TiSHI [R3m] | SevenNet-l3i5+D3(BJ) (machine-learned potential) | volume 17 Å³ per atom
HfS4Sn [C2/m] | HSE06+D3(BJ) | volume 22 Å³ per atom
CuGaSe4Zn2 [I-4] | r2SCAN | volume 22 Å³ per atom
S6SiSn4 [Cc] | r²SCAN+rVV10 | volume 27 Å³ per atom
ordered Cs0.25Na0.75GaSb4 [Pm] | r²SCAN+rVV10 | volume 32 Å³ per atom
ordered NbSe0.5S0.5 [Pmm2], superlattice period 2 + 2 | PBEsol | volume 16 Å³ per atom
Lu3Rh9Si2Sn3 [P-62m] | r2SCAN | volume 17 Å³ per atom
Br8CrCs3Tl3 [C2/m] | r²SCAN+U+rVV10 | volume 42 Å³ per atom
N8ScTi6Zr [Fm-3m] | r2SCAN | volume 10 Å³ per atom
Ir2NiSe4 [C2/m], [001] axis strained uniaxially by -1.6% | PET-OMat-S (machine-learned potential) | volume 19 Å³ per atom
ClNO [P2_1/c] | r²SCAN+rVV10 | volume 18 Å³ per atom
CuIrMoV [Pmmm] | HSEsol | volume 13 Å³ per atom
As4Au2Ba3Zn2 [P-3m1] | HSE06 | volume 26 Å³ per atom
Be2S3Zn [Fdd2] | r²SCAN+rVV10 | volume 16 Å³ per atom
Be2Cl8RbU [R-3] | r²SCAN+U | volume 26 Å³ per atom
Mo2O8ScTl [P-3m1] | r2SCAN | volume 18 Å³ per atom
ordered Sn0.4375Ge0.4375Si0.125 [P3m1], ε_biax = -3% in the (10-10) plane | PET-MAD-S 1.6 (machine-learned potential) | volume 27 Å³ per atom
dimorphite (As4S3) | OFR2 | volume 27 Å³ per atom [measured: volume 26.28 Å³/atom (diffraction)]
PTa [I4_1md], [110] axis strained uniaxially by +1.6% | LDA | volume 15 Å³ per atom
Ge3PbSSe3 [Cm] | vdW-DF2 | volume 29 Å³ per atom
RbAuUSe2S [C2/m] | r²SCAN+rVV10 | volume 27 Å³ per atom
ordered Cd0.8Hg0.2S0.6Se0.4 [R3m] | PBEsol | volume 26 Å³ per atom
Cu2F7SrTl2 [I4/mmm] | r2SCAN | volume 15 Å³ per atom
GeLaNi [P-6m2] | optPBE-vdW | volume 22 Å³ per atom
Al5Co2Ni [I4mm], [100] axis strained uniaxially by -2.4% | r2SCAN | volume 12 Å³ per atom
MgAl2Se4 [R-3m] | r²SCAN+rVV10 | volume 24 Å³ per atom
Cu4AgAl5 [P4/mmm], +2.4% uniaxial strain along [110] | PBEsol | volume 14 Å³ per atom
AsCd2O6Y [R3] | PBEsol | volume 12 Å³ per atom
Ti3WAl2Si6 [Cm] | r2SCAN | volume 14 Å³ per atom
CeFeGe3 [I4mm], at a pressure of 5 GPa | PBEsol | volume 17 Å³ per atom
ordered Zn0.4Cd0.2Hg0.4Se0.4Te0.6 [P1] | r2SCAN | volume 30 Å³ per atom
Ba6O8Sn [Fm-3m], ε_biax = +3% in the (001) plane | PET-MAD-S 1.6 (machine-learned potential) | volume 22 Å³ per atom